Computed values

compound & space group & system & theory & remark & result & observed \\
\hline
hexagonal SrPtSb (strontium platinum antimonide) & P6$_{3}$/mmc, hexagonal & - & r²SCAN+rVV10 & - & stiffness coefficient c$_{11}$ 148 GPa; stiffness coefficient c$_{12}$ 104 GPa; stiffness coefficient c$_{13}$ 37.0 GPa; stiffness coefficient c$_{33}$ 71.0 GPa; stiffness coefficient c$_{44}$ 27.6 GPa & - \\
monoclinic BaV$_{3}$O$_{8}$ (barium vanadium oxide) & P2$_{1}$/m, monoclinic & - & r²SCAN & - & lattice parameter along the a axis 7.423 angstrom; b lattice parameter 5.530 angstrom; cell length c 8.231 angstrom & a = 7.432, b = 5.549, c = 8.2 Å (monoclinic, powder XRD, on the paper's own axes) \\
orthorhombic CsI$_{5}$ (cesium iodide) & Cmcm, orthorhombic & - & r²SCAN+rVV10 & - & average QTAIM atomic volume of Cs 40.3 Å3; average QTAIM atomic volume of I 47.5 Å3 & - \\
hexagonal AsCl$_{5}$ (arsenic pentachloride) & P6$_{3}$/mmc, hexagonal & - & DFT-LDA & - & atomic volume 25 Å3/atom & - \\
clinopyroxene NaScGe₂O₆ & - & calculated at 600 K & r²SCAN & - & lattice thermal conductivity along the a axis within a single 100 nm grain 1.4 W m-1 K-1; b-axis lattice thermal conductivity of a single 100 nm grain 1.6 W m-1 K-1; c-axis κ$_{ph}$ within one 100 nm crystallite 2.2 W m-1 K-1 & - \\
orthorhombic CrO$_{3}$ (chromium trioxide) & Ama2, orthorhombic & - & r²SCAN+rVV10 and r²SCAN & - & Raman shift of the strongest line 1068 cm^-1; area percentage of the strongest Raman peak 26; scattering efficiency of the strongest Raman-active phonon 590 ×10⁻⁹ per cm per sr; combined scattering efficiency of all Raman-active modes 2300 ×10⁻⁹ per cm per sr; average electronic dielectric constant 4.04 & - \\
CsCl-type CoSi & Pm-3m & spins alternating (111) planes & GGA-PBEsol & - & density of electronic states g(E) within roughly 0.4 eV on either side of the Fermi level 0.910 states/eV per atom; maximum local spin moment 0.000 μB; relative energy (reference: run with ferromagnetic initial moments) 11.05 meV per Co atom & - \\
BaPd3Sn & Imma & - & r²SCAN & - & plasma frequency 3.34 eV; root-mean-square Fermi velocity 4.93 ×10⁵ m/s; ρλ 23.1 ×10⁻¹⁶ Ω m²; lowest free-carrier plasma energy 3.30 eV; ω$_{p}$,max 3.41 eV; ρλ product along the best axis 21.8 ×10⁻¹⁶ Ω m² & - \\
orthorhombic intermetallic Ta$_{4}$IrMg$_{3}$ & Pmmm, orthorhombic & - & GGA-PBEsol & doubtful: it relaxed to a cell whose proportions differ from the given one's by over 8%; without LO-TO splitting & highest optical phonon frequency at Γ 343 cm^-1 & - \\
Y3AuSn3 & C2/m & - & r²SCAN & - & density of states at the Fermi level with spin-orbit coupling 0.43 per eV per atom & - \\
tetragonal LiGaPo$_{2}$ & I$\bar{4}$2d, tetragonal & - & HSE & - & computed energy gap 1.4 eV & - \\
orthorhombic BaInAsO & Pmc2$_{1}$, orthorhombic & valence-band holes & r²SCAN + spin-orbit coupling & The undoped crystal's own electrons and holes change the coefficient by 10 μV/K or more up to 10¹⁸ per cm³ at 600 K and up to 10¹⁹ at 900 K, and the second set's often at heavier doping and lower temperature too. Those values hang on the gap, and on giving electrons and holes the same relaxation time. r2SCAN usually makes a gap too narrow. HSE06 gives these bands a gap of 1.08 eV & max. power factor/τ (T = 300 K) 9.4 ×10¹⁰ W/(m K² s); max. power factor/τ (T = 600 K) 22 ×10¹⁰ W/(m K² s); max. power factor/τ (T = 900 K) 35 ×10¹⁰ W/(m K² s) & - \\
Mo2N & Pmmn & neutral Mo vacancy (14-fold site), 24-atom cell & DFT-LDA & - & density of electronic states g(E) within roughly 0.4 eV on either side of the Fermi level 0.532 states/eV per atom & - \\
monoclinic ZrO2 & P21/c & La on Zr's site next to Ti on Zr's site & HSE & shallow levels aren't counted & lowest stable charge state q$_{min}$ -2 e & - \\
Cu2ZnGeSe4 & C2 & - & HSE & - & computed energy gap 1.1 eV & Cu2ZnGeSe4 (tetragonal): band gap = 1.63 eV \\
NaI2 & C2/c & - & r²SCAN+rVV10 & - & solar absorptance of an opaque sample 56 %; bandwidth of hyperbolic dispersion 3.64 eV; average imaginary part of the interband relative permittivity (800–2500 nm) 0.02 & - \\
Sr(111) on ZrO2(101) (tetragonal zirconia structure) & - & - & r²SCAN+rVV10 & - & film–substrate separation 1.84 angstrom & - \\
tetragonal intermetallic Pt$_{6}$CdSn & P4/mmm, tetragonal & Sn-119 Mossbauer data & r²SCAN & - & Sn Mössbauer shift δ (w.r.t. CaSnO$_{3}$ or SnO$_{2}$) 1.43 mm/s; quadrupole splitting ΔE$_{Q}$ of Sn -0.02 mm/s & - \\
TiPdZn6 & Amm2 & - & r²SCAN & - & Ti 3d orbital occupancy per atom 3.4; mean energy of the filled titanium 3d states measured from the Fermi level -1.47 eV; Pd 4d orbital occupancy per atom 9.6; mean energy of the filled palladium 4d states measured from the Fermi level -3.34 eV; Zn 3d orbital occupancy per atom 10; mean energy of the filled zinc 3d states measured from the Fermi level -7.68 eV & - \\
tetragonal intermetallic Fe$_{7}$Co$_{5}$Pd$_{2}$ & P4/mmm, tetragonal & - & DFT-LDA & - & density of electronic states g(E) within roughly 0.4 eV on either side of the Fermi level 0.884 states/eV per atom; spin polarization around the Fermi energy -61.55 %; maximum local spin moment 2.772 μB & - \\
tetragonal Ca$_{2}$Ni$_{4}$CuGe$_{3}$ (calcium nickel copper germanide) & P$\bar{4}$m2, tetragonal & - & r²SCAN & - & shear modulus 34.4 GPa; Young's modulus 93.4 GPa; Poisson's ratio (μ) 0.36; calculated density 6.26 g/cm³; B 108 GPa; universal anisotropy index A^U 1.2 & - \\
A15 trimolybdenum silicide & Pm$\bar{3}$n, cubic & 600 K & r²SCAN & - & third-order anharmonic force in classically sampled thermal configurations as a percent of the harmonic force 13; percent of heat-carrying phonon scattering due to four-phonon processes 5; percent of lattice heat conduction due to interband phonon tunneling 3 & - \\
orthorhombic Sr$_{2}$Ga$_{3}$Si (strontium gallium silicide) & Fmmm, orthorhombic & - & r²SCAN & - & dip position in the reflection spectrum 430 nm; dip reflectivity R$_{dip}$ 40 % & - \\
Ca$_{3}$Al/amorphous SiO$_{2}$ & - & - & r²SCAN with HSE06 band edges & a learned potential made the glass; doubtful & φ$_{Bp}$ 6.342 eV & - \\